{"compound": "monoclinic MgAg2Al2", "space_group": "C2/m, monoclinic", "system": "+1.2% isotropic strain within the (001) plane", "method": "DFT-HSE06", "frequency of the lowest Γ-point optical mode (negative values denote imaginary frequencies) [cm⁻¹]": 66.90}
{"compound": "TaSi", "space_group": "Immm", "system": "temperature: 1600", "method": "PET-MAD, by classical dynamics at 300 K", "αL(300 K) from MD with a universal MLIP [ppm/K]": 6.3}
{"compound": "interface of CdSTe (Te fraction 0.75) with Hg0.3125Cd0.6875S0.5Te0.5, strained to Zn0.4375Mg0.5625Te (110)", "method": "HSE06+SOC", "CBO (Hg0.3125Cd0.6875S0.5Te0.5 − CdS0.25Te0.75) [eV]": -0.519, "VBO (CdS0.25Te0.75 − Hg0.3125Cd0.6875S0.5Te0.5) [eV]": 0.109, "computed bandgap of CdS0.25Te0.75 [eV]": 1.143, "computed bandgap of Hg0.3125Cd0.6875S0.5Te0.5 [eV]": 0.733}
{"compound": "orthorhombic Sc2MgHf(010) surface", "space_group": "Pmmn, orthorhombic", "system": "slab: large", "method": "DFT-r2SCAN", "energy of oxygen adsorption with the regularized-restored SCAN (r²SCAN) functional [eV]": -4.027}
{"compound": "NbCr2 contact on 6H-SiC(0001)", "method": "DFT-r2SCAN", "interface energy E_int [J/m^2]": 1.66}
{"compound": "monoclinic lithium yttrium tungstate", "space_group": "P2/c, monoclinic", "method": "DFT-r2SCAN", "average on-site force constant of Li [N/m]": 38, "average on-site force constant of Y [N/m]": 207, "average on-site force constant of W [N/m]": 815, "average on-site force constant of O [N/m]": 263}
{"compound": "monoclinic ordered Ba2.5Ca0.5Au2", "space_group": "C2/m, monoclinic", "method": "DFT-r2SCAN", "shear elastic modulus [GPa]": 8.8, "Young's modulus [GPa]": 22.9, "Poisson's ratio": 0.31, "crystal density [g/cm^3]": 6.03, "bulk modulus (K) [GPa]": 19.4, "universal elastic anisotropy index": 0.58}
{"compound": "empressite (AgTe)", "method": "r²SCANh", "computed smallest direct band-gap energy Eg,dir [eV]": 0.95, "experiment": "band gap = 0.73 eV (orthorhombic)"}
{"compound": "Mg3Ni7As4", "space_group": "C2/m", "method": "DFT-r2SCAN", "N(EF) [per eV per atom]": 0.54}
{"compound": "KLa5V2O13", "space_group": "C2/m", "method": "DFT-HSE06", "computed bandgap energy [eV]": 4.41}
{"compound": "cubic TaFe4Ga", "space_group": "F-43m, cubic", "method": "DFT-r2SCAN", "total DOS at the Fermi energy calculated with SOC [per eV per atom]": 0.46}
{"compound": "orthorhombic indium(III) selenide", "space_group": "Imm2, orthorhombic", "method": "r²SCAN+SOC", "remark": "The undoped crystal's own electrons and holes change the coefficient by 10 μV/K or more up to 10¹⁸ per cm³ at 600 K and up to 10¹⁹ at 900 K, and the second set's often at heavier doping and lower temperature too. Those values, of which some even have their sign reversed, hang on the gap, and on giving electrons and holes the same relaxation time. r2SCAN usually makes a gap too narrow. HSE06 gives these bands a gap of 1.14 eV", "undoped conductivity σ along lattice vector a divided by scattering time τ at 600 K [×10¹⁸ per Ω m s]": 0.011, "undoped conductivity σ along lattice vector a divided by scattering time τ at 900 K [×10¹⁸ per Ω m s]": 0.16, "b-axis electrical conductivity per relaxation time σ/τ of the undoped material at 600 K [×10¹⁸ per Ω m s]": 0.0062, "b-axis electrical conductivity per relaxation time σ/τ of the undoped material at 900 K [×10¹⁸ per Ω m s]": 0.092, "undoped conductivity σ along lattice vector c divided by scattering time τ at 600 K [×10¹⁸ per Ω m s]": 0.0074, "undoped conductivity σ along lattice vector c divided by scattering time τ at 900 K [×10¹⁸ per Ω m s]": 0.11}
{"compound": "CuH10C10P2O2I", "space_group": "C2", "method": "r²SCAN+rVV10", "Vzz at the O nucleus [×10²¹ V/m²]": 15.1, "O quadrupolar asymmetry parameter ηQ": 0.81, "size of the O NMR quadrupolar coupling CQ [MHz]": 9.35, "highest zero-field quadrupole resonance frequency of the O nuclei [MHz]": 2.55, "Vzz at the I nucleus [×10²¹ V/m²]": -14.7, "I quadrupolar asymmetry parameter ηQ": 0.54}
{"compound": "rutile-type magnesium hydride", "method": "PBE0", "computed minimum vertical band gap [eV]": 6.563}
{"compound": "monoclinic AgInTeSe", "space_group": "Cc, monoclinic", "system": "at 300 kelvin", "method": "r²SCAN+rVV10", "upper cut-off frequency enclosing 50% of the integrated spectral thermal conductivity κ(ω) [cm⁻¹]": 19, "upper cut-off frequency enclosing 90% of the integrated spectral thermal conductivity κ(ω) [cm⁻¹]": 74}
{"compound": "monoclinic Na2CaOsO6", "space_group": "P21/c, monoclinic", "method": "r²SCAN shifted to the HSE06 gap", "n∞": 2.45, "ion-clamped dielectric constant": 5.99, "refractive index at 589 nm": 2.83, "optical birefringence (λ → ∞)": 0.050, "birefringence at a wavelength of 589 nm": 0.103, "photon energy at which the direct absorption coefficient reaches 1 μm⁻¹ [eV]": 2.48}
{"compound": "rhombohedral BaPd2Sb", "space_group": "R-3m, rhombohedral", "method": "DFT-PBEsol", "frequency of the lowest Γ-point optical mode (negative values denote imaginary frequencies) [cm⁻¹]": 54.03, "ab-plane electron-phonon resistivity at 300 K [μΩ cm]": 18.99, "e-ph resistivity at 300 K (I ∥ c) [μΩ cm]": 569.2, "electron-phonon coupling parameter": 0.462, "electronic mean free path at T = 300 K [nm]": 6.373}
{"compound": "triclinic C11H11N3O4", "space_group": "P-1, triclinic", "method": "r²SCAN+rVV10", "shear elastic modulus [GPa]": 8.7, "Young's modulus [GPa]": 22.3, "Poisson's ratio": 0.29, "crystal density [g/cm^3]": 1.65, "bulk modulus (K) [GPa]": 15.8, "universal elastic anisotropy index": 5.6}
{"compound": "triclinic C12H16NiO2S8", "space_group": "P-1, triclinic", "method": "DFT-r2SCAN", "remark": "doubtful", "direction-averaged hole mass mh (harmonic mean) [mₑ]": 1.643}
{"compound": "monoclinic Cr3MoSe8", "space_group": "Pm, monoclinic", "method": "r²SCAN+rVV10", "Fermi-level DOS projected onto Cr 3d orbitals (per eV per Cr atom)": 0.18, "Fermi-level DOS projected onto Mo 4d orbitals (per eV per Mo atom)": 0.19, "Fermi-level DOS projected onto Se 4p orbitals (per eV per Se atom)": 0.060}
{"compound": "tetragonal ordered Ta0.5Nb2.5W2", "space_group": "P4/mmm, tetragonal", "method": "DFT-r2SCAN", "minimum Nb–W interatomic distance [Å]": 2.78, "minimum Ta–Nb interatomic distance [Å]": 2.86}
{"compound": "trigonal YZrIr", "space_group": "P31m, trigonal", "system": "neutral N interstitial (N_i), supercell size: 27 atoms, reference: pure elements", "method": "DFT (LDA)", "remark": "doubtful: it includes the strain energy of another functional's geometry", "formation enthalpy [eV]": -3.48}
{"compound": "rhombohedral Fr2LiCr3F12", "space_group": "R-3m, rhombohedral", "method": "r²SCAN+U", "minimum Cr–F interatomic distance [Å]": 1.87, "minimum Li–F interatomic distance [Å]": 2.05, "minimum Fr–F interatomic distance [Å]": 3.11}
{"compound": "film of CuZn(110) on FeB-structured HfSi(210)", "method": "r²SCAN+rVV10", "W_sep [J/m^2]": 2.57, "work of adhesion (lesser of the work of separation and twice the metal surface energy) [J/m^2]": 2.57, "θc [deg]": 54, "interface spacing [Å]": 1.83}
{"compound": "tetragonal Ca2Zn4Ga3Sn", "space_group": "P-4m2, tetragonal", "method": "DFT-r2SCAN", "real permittivity ε′ at 633 nm": 0.08, "ε″(633 nm)": 22}
{"compound": "trigonal TiSiC2", "space_group": "P3m1, trigonal", "method": "DFT-PBEsol", "formation energy per atom [eV per atom]": -0.11}
{"compound": "tetragonal PtHg2", "space_group": "P4/mmm, tetragonal", "method": "optB88-vdW", "average volume per atom [Å^3/atom]": 23.0, "experiment": "volume = 21.33 Å³/atom (diffraction)"}
{"compound": "hexagonal La3NpO6Cl3", "space_group": "P63/m, hexagonal", "method": "r²SCAN shifted to the HSE06 gap", "n∞": 2.08, "ion-clamped dielectric constant": 4.33, "refractive index at 589 nm": 2.13, "optical birefringence (λ → ∞)": 0.059, "birefringence at a wavelength of 589 nm": 0.071, "Vd": 26}
{"compound": "FePtPdCu", "space_group": "F-43m", "method": "DFT (LDA)", "magnetic moment per atom [μB per atom]": 0.92}
{"compound": "orthorhombic HfCu5Zn7", "space_group": "Imm2, orthorhombic", "method": "DFT-r2SCAN", "total DOS at the Fermi energy calculated with SOC [per eV per atom]": 0.42, "cohesion energy calculated with SO coupling [eV per atom]": 2.89}
{"compound": "K3NaZn2Se4", "space_group": "Cm", "method": "DFT-r2SCAN", "frequency of the lowest Γ-point optical mode (negative values denote imaginary frequencies) [cm⁻¹]": 64.05, "mean high-frequency relative permittivity": 4.104, "isotropically averaged refractive index n(λ → ∞)": 2.026}
{"compound": "monoclinic MoZn13", "space_group": "C2/m, monoclinic", "method": "DFT-r2SCAN", "Fermi-level DOS projected onto Mo 4d orbitals (per eV per Mo atom)": 0.81, "Fermi-level DOS projected onto Zn 3d orbitals (per eV per Zn atom)": 0.006}